Computed values

hcp Y, pressurized to 3 GPa
functional: PET-MAD-S 1.6 (machine-learned potential)
atomic volume: 31 Å³/atom
measured: Y (P63/mmc) at ambient pressure: volume = 33.79 Å³/atom (diffraction)

ZrNiP (Pnma, #62)
functional: r2SCAN
mass density: 7.11 g/cc
energy above the convex hull of competing phases: 64 meV per atom
atomisation energy per atom: 5.77 eV/atom
electronic DOS g(E$_{F}$): 0.45 per eV per atom

Mg$_{2}$Ir$_{3}$Ge (P6$_{3}$/mmc, #194)
functional: a learned potential, quasi-harmonic to first order, on a structure that the potential relaxed and DFT didn't
direction-averaged linear CTE at 300 K (MLIP): 12.1 ×10⁻⁶ K⁻¹
MLIP-predicted mean CLTE, 300 K to 1000 K: 12.5 ×10⁻⁶ K⁻¹
thermodynamic Grüneisen parameter at 300 K computed with a machine-learned interatomic potential: 2.62
thermal pressure coefficient at 300 K from a machine-learning potential: 6.47 MPa/K
lattice thermal expansion coefficient (1/a)(da/dT) at 300 K with an ML potential: 14.3 ×10⁻⁶ K⁻¹
linear thermal expansion coefficient along the b axis at 300 K from a machine-learned potential: 14.3 ×10⁻⁶ K⁻¹

Sr$_{2}$Rh$_{2}$Ir$_{3}$B$_{4}$ (C2/m, #12)
functional: r2SCAN
mass density: 10.49 g/cc
energy above the convex hull of competing phases: 26 meV per atom
atomisation energy per atom: 6.14 eV/atom
electronic DOS g(E$_{F}$): 0.35 per eV per atom